Sr3SnN (space group Pm-3m) | r²SCAN+rVV10 (remark: the magnetic order is undecided) | maximum atomic magnetic moment μ_max 0.21 μ_B | saturation magnetisation μ_0M_s 0.03 T | absolute DOS spin polarization at EF 36 % | magnetic energy difference ΔE = E_other − EFM (lowest-energy other order) 4 meV per magnetic atom
Rb5Cu4O9 (rubidium copper oxide) (space group Immm) | DFT (r2SCAN) | maximum atomic magnetic moment μ_max 0.92 μ_B | saturation magnetisation μ_0M_s 0.00 T | magnetic energy difference ΔE = E_other − EFM (lowest-energy other order) -1 meV per magnetic atom
Ca4Mn3O7 (calcium manganese oxide) (space group R3) | r²SCAN+U | maximum atomic magnetic moment μ_max 4.28 μ_B | saturation magnetisation μ_0M_s 0.00 T | magnetic energy difference ΔE = E_other − EFM (lowest-energy other order) -13.4 meV per magnetic atom
CrVO3 (chromium vanadium oxide) (space group R3c) | DFT-PBE | maximum atomic magnetic moment μ_max 2.48 μ_B | saturation magnetisation μ_0M_s 1.15 T
CaCrF4 (calcium chromium fluoride) (space group I4/mcm) | DFT-PBE | maximum atomic magnetic moment μ_max 3.02 μ_B | saturation magnetisation μ_0M_s 0.00 T | magnetic energy difference ΔE = E_other − EFM (lowest-energy other order) -2 meV per magnetic atom
FeCr2O6 (iron chromium oxide) (space group P42/mnm) | r²SCAN+U | maximum atomic magnetic moment μ_max 3.92 μ_B | saturation magnetisation μ_0M_s 0.27 T | absolute DOS spin polarization at EF 100 % | magnetic energy difference ΔE = E_other − EFM (lowest-energy other order) -13.4 meV per magnetic atom
L12 Co3Cr | DFT-PBE | maximum atomic magnetic moment μ_max 1.80 μ_B | saturation magnetisation μ_0M_s 0.23 T | absolute DOS spin polarization at EF 88 %
Sr2TaMoO6 (space group I4/m) | r²SCAN+rVV10 | maximum atomic magnetic moment μ_max 1.47 μ_B | saturation magnetisation μ_0M_s 0.00 T | magnetic energy difference ΔE = E_other − EFM (lowest-energy other order) -120.4 meV per magnetic atom
Li5CrCl8 (lithium chromium chloride) (space group Cmmm) | DFT (r2SCAN) (remark: the magnetic order is undecided) | maximum atomic magnetic moment μ_max 2.71 μ_B | saturation magnetisation μ_0M_s 0.13 T | magnetic energy difference ΔE = E_other − EFM (lowest-energy other order) 0.0 meV per magnetic atom
Na2MnTeO6 (space group P21/c) | DFT-PBE | maximum atomic magnetic moment μ_max 2.41 μ_B | saturation magnetisation μ_0M_s 0.32 T | magnetic energy difference ΔE = E_other − EFM (lowest-energy other order) 6 meV per magnetic atom
Li2CoO3 (lithium cobalt oxide) (space group C2/m) | r²SCAN+U+rVV10 | maximum atomic magnetic moment μ_max 0.93 μ_B | saturation magnetisation μ_0M_s 0.00 T | magnetic energy difference ΔE = E_other − EFM (lowest-energy other order) -5 meV per magnetic atom
FeTiCl4 (space group C2/m) | r²SCAN+U+rVV10 | maximum atomic magnetic moment μ_max 3.61 μ_B | saturation magnetisation μ_0M_s 0.00 T | magnetic energy difference ΔE = E_other − EFM (lowest-energy other order) -21 meV per magnetic atom
EuTiO4H (space group C2/m) | DFT (r2SCAN) (remark: the magnetic order is undecided) | maximum atomic magnetic moment μ_max 5.94 μ_B | saturation magnetisation μ_0M_s 0.82 T | magnetic energy difference ΔE = E_other − EFM (lowest-energy other order) 0.0 meV per magnetic atom
ZnFeO3 (zinc iron oxide) (space group P-1) | r²SCAN+U | maximum atomic magnetic moment μ_max 3.29 μ_B | saturation magnetisation μ_0M_s 0.00 T | magnetic energy difference ΔE = E_other − EFM (lowest-energy other order) -43 meV per magnetic atom
Li2MnCl4 (lithium manganese chloride) (space group Fd-3m) | r²SCAN+rVV10 | maximum atomic magnetic moment μ_max 4.28 μ_B | saturation magnetisation μ_0M_s 0.00 T | magnetic energy difference ΔE = E_other − EFM (lowest-energy other order) -3 meV per magnetic atom
LuUO4 (lutetium uranium oxide) (space group R-3m) | r²SCAN+U | maximum atomic magnetic moment μ_max 0.86 μ_B | saturation magnetisation μ_0M_s 0.00 T | magnetic energy difference ΔE = E_other − EFM (lowest-energy other order) -9 meV per magnetic atom
Y4Ru3Cl2 (yttrium ruthenium chloride) (space group I4/mmm) | r²SCAN+rVV10 | maximum atomic magnetic moment μ_max 0.34 μ_B | saturation magnetisation μ_0M_s 0.00 T | absolute DOS spin polarization at EF 0.0 % | magnetic energy difference ΔE = E_other − EFM (lowest-energy other order) -5 meV per magnetic atom
KCoCl3 (potassium cobalt chloride) (space group Pm-3m) | r²SCAN+U | maximum atomic magnetic moment μ_max 2.64 μ_B | saturation magnetisation μ_0M_s 0.00 T | magnetic energy difference ΔE = E_other − EFM (lowest-energy other order) -85 meV per magnetic atom
Ni3MnO4 (nickel manganese oxide) (space group Pmmm) | r²SCAN+U | maximum atomic magnetic moment μ_max 4.15 μ_B | saturation magnetisation μ_0M_s 0.00 T | magnetic energy difference ΔE = E_other − EFM (lowest-energy other order) -95 meV per magnetic atom
Sr2CrRuO5 (strontium chromium ruthenium oxide) (space group I4mm) | DFT (r2SCAN) | maximum atomic magnetic moment μ_max 2.03 μ_B | saturation magnetisation μ_0M_s 0.00 T | absolute DOS spin polarization at EF 100 %
Gd-Pt-Cu-Zn compound GdPtCu2Zn2 (space group Amm2) | r²SCAN+rVV10 | maximum atomic magnetic moment μ_max 7.12 μ_B | saturation magnetisation μ_0M_s 0.92 T | absolute DOS spin polarization at EF 11 % | magnetic energy difference ΔE = E_other − EFM (lowest-energy other order) 7 meV per magnetic atom
TiNiGe (titanium nickel germanide) (space group P63/mmc) | DFT (r2SCAN) | maximum atomic magnetic moment μ_max 0.44 μ_B | saturation magnetisation μ_0M_s 0.20 T | absolute DOS spin polarization at EF 20 % | magnetic energy difference ΔE = E_other − EFM (lowest-energy other order) 4.8 meV per magnetic atom
Mn3N2 (manganese nitride) (space group P63/mmc) | DFT (r2SCAN) | maximum atomic magnetic moment μ_max 3.54 μ_B | saturation magnetisation μ_0M_s 0.00 T | absolute DOS spin polarization at EF 0.0 % | magnetic energy difference ΔE = E_other − EFM (lowest-energy other order) -454 meV per magnetic atom [observed: Mn3N2 (I4/mmm): ordered moment = 3.4 μB (for Mn, 11 K, neutron powder diffraction)]
KCuTi2Se4 (potassium copper titanium selenide) (space group R-3m) | r²SCAN+rVV10 (remark: the magnetic order is undecided) | maximum atomic magnetic moment μ_max 0.82 μ_B | saturation magnetisation μ_0M_s 0.00 T | absolute DOS spin polarization at EF 0.0 % | magnetic energy difference ΔE = E_other − EFM (lowest-energy other order) 0.0 meV per magnetic atom